Computed values

| compound | space group | case | functional | remark | result | lab value |
|---|---|---|---|---|---|---|
| Bi2NF3(110) surface | P-4m2 | - | r²SCAN+rVV10 | perhaps lowered by a distortion | E_surf 0.31 J/m2 | - |
| SrZn(CO3)2 | R-3 | - | r²SCAN | - | calculated smallest direct band-gap energy Eg,dir 5.44 eV | - |
| hexagonal LaCl3 | - | -4.5% equibiaxial strain in (0001) | PET-OMat-S (machine-learned potential) | - | energy relative to the unstrained structure 15.39 meV atom⁻¹; average in-plane stress (tensile positive) -2.065 GPa | - |
| Si6C5Ge | Cm | Ga substituting for Si (site 2 of 6), 8.33% Ga | GFN1-xTB (tight binding) | - | electronic DOS in a window of about ±0.4 eV centered on the Fermi energy 0.065 states/eV per atom | - |
| C15 LaPt2 | - | - | PET-OMAD-S (machine-learned potential) | - | volume per atom 19.6 Å³/atom | volume 19.43 Å³/atom (diffraction) |
| ZnSeO3 | Pnma | - | r²SCAN | - | net magnetization 0.00 μB/atom | - |
| hexagonal RbNiF3 | P63/mmc | - | r²SCAN+U | - | ρ_calc 4.73 g/cm³; ΔE vs. competing phases -16 meV atom⁻¹ | density 4.74 g/cm³ (6H, powder, X-ray density, X-ray diffraction) |
| Pt2AlSn2 | P-4m2 | wavelength: 633, thickness: 10 | GGA-PBEsol | - | smallest principal value of ħω_p 5.17 eV; optical reflectance for 633 nm light 74 %; localized surface plasmon resonance quality factor −ε1/ε2 at 633 nm 1.42; L* 85; a* (CIE 1976 L*a*b*) 1; CIELAB yellow-blue coordinate b* 15 | - |
| Ba2LaNbO6 | C2/m | - | GGA-PBE | - | net magnetization 0.00 μB/atom | - |
| rock-salt NaBr(110) surface | Fm-3m | 8.5 Å slab | PET-MAD-S 1.6 (machine-learned potential) | - | E_surf 0.33 J/m2 | NaBr (Fm-3m): surface energy 0.178 J/m² ((001) face, extrapolated to 0 K, cleavage or contact angle) |
| RbKTeSe2 | Cmc21 | - | r²SCAN | - | volume per atom 34.1 Å³/atom | - |
| LuPtGa | P-62m | - | r²SCAN | - | B0 128 GPa | - |